Calculated properties

zinc iron fluoride (ZnFeF₄) (Cmmm) by r2SCAN+U → bulk modulus 116 GPa
Sc₄NbRh₅ intermetallic (P4/mmm) by r²SCAN → bulk modulus 156 GPa
YScTl2S4 (P2/m) by PET-OMAD-S (machine-learned potential) → bulk modulus 53 GPa
GdV2Al20 (Fd-3m) by r²SCAN → bulk modulus 101 GPa
barium neodymium platinum oxide (BaNd₂PtO₅) (P4/mbm) by r²SCAN → bulk modulus 137 GPa
CaSbAsO₆ (P3̄1c) by r²SCAN → bulk modulus 120 GPa
Sc2B2Se (P-6m2) by r²SCAN → bulk modulus 141 GPa
samarium silver nitride (Sm₃AgN) (Pm3̄m) by r²SCAN → bulk modulus 82 GPa
strontium nickel oxide (Sr₂Ni₃O₅) (Immm) by MACE-MPA-0 (machine-learned potential) → bulk modulus 93 GPa
Sr3Ir2Ge4 (C2/m) by r²SCAN → bulk modulus 66 GPa
ordered Cd₀.₅Zn₀.₅Te₀.₇₅Se₀.₂₅ (C2) by r2SCAN+rVV10 → bulk modulus 50 GPa
uranium osmium silicide (UOs₂Si₂) (I4/mmm) by GGA-PBEsol → bulk modulus 213 GPa
W3Se4 (P63/m) by GFN1-xTB (tight binding) (remark: doubtful: it relaxed to a cell whose proportions differ from the given one's by over 8%) → bulk modulus 65 GPa
tungsten boride (WB₂) (R3̄m) by r²SCAN → bulk modulus 322 GPa; vs measured: WB2 (P63/mmc): bulk modulus = 349 GPa (powder, ultrasonic)
Sc₄Co₂RhZn intermetallic (R3̄m) by r²SCAN → bulk modulus 102 GPa
GeSe (Pmmn) by r²SCAN → bulk modulus 26 GPa; vs measured: GeSe (Pnma): bulk modulus = 37.9 GPa